Simulation summary

At the HSE level, K3MoN3 (space group Cmcm, No. 63) shows a theoretical least direct gap of 2.20 eV and a theoretical band gap with spin-orbit coupling of 2.18 eV.
At the r2SCAN+rVV10 level, C17H12FN3OS2 (space group P-1, No. 2) shows a theoretical least direct gap of 2.99 eV.
According to HSE, Zn3N2 (zinc nitride) (space group P6_3/mmc, No. 194) has a theoretical least direct gap of 0.51 eV and a density of 6.34 g/cm³. When Zn3N2 (Ia-3) is measured, the optical gap is 1.28 eV (film, optical transmission). When Zn3N2 (cubic D5_3 type, Ia-3) is measured, the density is 6.22 g/cm³.
According to r2SCANh, MgCd3S4 (space group P-43m) has a theoretical least direct gap of 2.71 eV and a density of 4.14 g/cm³.
At the HSE level, RbBeTiTe3 (space group P2_1/m, No. 11) shows a theoretical least direct gap of 0.81 eV.
At the HSE level, NH4YbCl3 (space group R3, No. 146) shows a theoretical least direct gap of 2.73 eV, a theoretical band gap with spin-orbit coupling of 2.08 eV and a theoretical least direct gap with spin-orbit coupling of 2.09 eV.
According to HSE, RbAlO2 (space group Fd-3m) has a theoretical least direct gap of 5.09 eV.
At the r²SCAN level, Li4PtGeO6 (space group C2, No. 5) shows a theoretical least direct gap of 3.10 eV and a theoretical band gap with spin-orbit coupling of 2.96 eV.
According to HSE, Dy2O3 (dysprosium oxide) (space group P-3m1, No. 164) (remark: 4f levels left out) has a theoretical least direct gap of 5.95 eV. Measurements on Dy2O3 (Ia-3) find a band gap of 4.9 eV.
According to r²SCAN, Ce6Si4S17 (space group P-1) has a theoretical least direct gap of 0.58 eV. When it is measured, the band gap is 2.56 eV (triclinic).
At the HSE level, AgF3 (space group Im-3) shows a theoretical least direct gap of 2.32 eV.
According to HSE, Cs3Cd2Br5Cl2 (space group I4/mmm, No. 139) has a theoretical least direct gap of 3.22 eV, a theoretical band gap with spin-orbit coupling of 2.70 eV and a theoretical least direct gap with spin-orbit coupling of 3.03 eV.
At the r²SCAN level, Mg3ScAlN4 (space group P2/m, No. 10) shows a theoretical least direct gap of 2.47 eV.
According to HSE, Nb2P4O15 (space group P2_1, No. 4) has a theoretical least direct gap of 5.34 eV and a theoretical band gap with spin-orbit coupling of 5.33 eV.
At the r2SCAN+rVV10 level, C14H8O2N2Br2 (space group P-1, No. 2) shows a theoretical least direct gap of 1.64 eV.
At the HSE level, USe2I2 (space group P-1, No. 2) shows a theoretical least direct gap of 2.23 eV.
According to r2SCAN+rVV10, Ag3Pb2PaSe6 (space group C2/m, No. 12) has a theoretical least direct gap of 0.98 eV and a theoretical band gap with spin-orbit coupling of 0.81 eV.
According to HSE, K4MgZnSn2 (space group C2/m, No. 12) has a theoretical least direct gap of 0.88 eV, a theoretical band gap with spin-orbit coupling of 0.54 eV and a theoretical least direct gap with spin-orbit coupling of 0.89 eV.
According to HSE, ZrTeSe (space group P3m1, No. 156) has a theoretical least direct gap of 0.95 eV and a theoretical band gap with spin-orbit coupling of 0.00 eV.
At the GW (G₀W₀@r2SCAN) level, α-lanthanum metaborate shows a theoretical least direct gap of 8.88 eV, a quasiparticle weight at valence top of 0.80, a quasiparticle weight at conduction bottom of 0.86, a theoretical band gap with spin-orbit coupling of 8.79 eV and a theoretical least direct gap with spin-orbit coupling of 8.84 eV.
According to HSE, Nd6PuO12 (space group R-3, No. 148) (remark: 4f levels left out) has a theoretical least direct gap of 2.71 eV.
At the r2SCAN+rVV10 level, Cs2PuAs2O6 (space group C2/m, No. 12) shows a theoretical least direct gap of 1.21 eV and a theoretical band gap with spin-orbit coupling of 0.99 eV.
According to HSE, C6H10N8S2 (space group C2/c, No. 15) has a theoretical least direct gap of 5.10 eV and a theoretical band gap with spin-orbit coupling of 5.00 eV.
At the HSE level, TiI2Cl (space group Cmcm) shows a theoretical least direct gap of 2.36 eV and a theoretical band gap with spin-orbit coupling of 2.18 eV.